Electron affinity
- Cu: 1.24 eV
- Zn: no stable anion
- Ga: 0.30 eV
- Ge: 1.23 eV